Crystal & Symmetry & System & Theory & Remark & Result & expt. \\
\hline
Pm-3m HoHg(110) on R-3m TlBiS2(10-14) & - & - & r²SCAN+rVV10 & - & d_min (film–substrate) 2.56 Å & - \\
Ag₃PtCl₆F₂ & C2/m & - & r2SCAN meta-GGA & - & net magnetization 0.08 μ_B/atom & - \\
cubic gallium monoarsenide & - & Ga on the As site paired with Mg substituting for Ga & HSE06 hybrid DFT & - & μ_spin(q = +3) 0 Bohr magnetons; μ_spin(q = 0) 1 Bohr magnetons; μ_spin(q = -1) 0 Bohr magnetons; μ_spin(q = -2) 1 Bohr magnetons & - \\
1L-arsenene/1L-WSTe & - & - & r²SCAN+rVV10 with HSE06 band edges & this method failed a lab check: barrier for holes & VBO (WSTe relative to arsenene) 0.996 eV & - \\
In₇N₂PAs₄ & Imm2 & at 1.5 GPa & GGA-PBEsol & - & volume per atom 23.1 Å^3/atom & - \\
FeVSe₂ & P2₁/c & - & r²SCAN+rVV10 & - & in-plane effective electron mass m*_e,∥ 0.92 m_e; electron DOS mass m_de 2.1 m_e; effective conduction band density of states (300 K) 7.7e+19 cm⁻³; energy separation to the next conduction band of the same spin 0.15 eV; hole effective mass 1.6 m_e; in-plane hole effective mass 1.1 m_e & - \\
LaYCu₂Si₂ & P-3m1 & (0001) facet, top layer a half layer of La, then CuSi & r2SCAN meta-GGA & - & work function Φ 1.98 eV & - \\
amorphous In2O3 & - & Ge on In's site, mean over sites, Fermi level at the valence band's top, against Ge and tetragonal In & r2SCAN meta-GGA & the same calculation in HSE06 failed its lab check; a learned potential made the glass; only 1 of 6 sites gave a value & defect formation energy (q = 0) 1.49 eV; defect formation energy (q = -1) 2.78 eV & - \\
Cu₅GaP & P4/mmm & - & r²SCAN, from the Fermi surface & - & directionally averaged Drude plasma energy 6.46 eV & - \\
Al₂BiAs & I-42d & negative charge carriers (e⁻) & HSE06 with spin–orbit coupling & - & Seebeck coefficient (1e+18 cm⁻³ doping, 900 K) -584 μV/K; Seebeck coefficient (1e+19 cm⁻³ doping, 900 K) -395 μV/K; Seebeck coefficient (1e+20 cm⁻³ doping, 900 K) -230 μV/K; Seebeck coefficient (1e+21 cm⁻³ doping, 900 K) -109 μV/K & - \\
Na2LiTlCl4 & Cmcm & - & r²SCAN+rVV10 & - & average volume of sodium atoms by Bader partitioning 9.1 Å3; average volume of lithium atoms by Bader partitioning 3.4 Å3; average volume of thallium atoms by Bader partitioning 30.7 Å3; average volume of chlorine atoms by Bader partitioning 34.0 Å3 & - \\
Nb₃Ru & Cmcm & +2% biaxial strain in the (001) plane & PET-OMAD-S (machine-learned potential) & - & E_strain 10.02 meV atom⁻¹; mean biaxial stress (tension positive) 4.831 GPa & - \\
cobalt distannide (CoSn₂) & I4/mcm & +3% uniaxial strain along [110] & r2SCAN meta-GGA & - & volume per atom 18.3 Å^3/atom & unstrained CoSn2 (I4/mcm): volume = 18.42 Å³/atom (diffraction) \\
ScCm₂TaO₇ & Imma & - & r2SCAN meta-GGA & - & electron effective mass 0.84 m_e & - \\
K₆InTe₄Cl & P6₃mc & at 300 K & r²SCAN+rVV10 & - & phononic part of the thermal conductivity for heat flow along the crystallographic a axis 0.38 W/m·K; lattice thermal conductivity along the b axis 0.38 W/m·K; phonon thermal conductivity parallel to c 0.38 W/m·K & - \\
ordered CdTe₀.₇₅Se₀.₂₅ & P-43m & - & HSE06 hybrid DFT & doubtful: it includes the strain energy of another functional's geometry & energy relative to the composition-weighted average of CdTe and CdSe in their F-43m forms 11.15 meV atom⁻¹ & - \\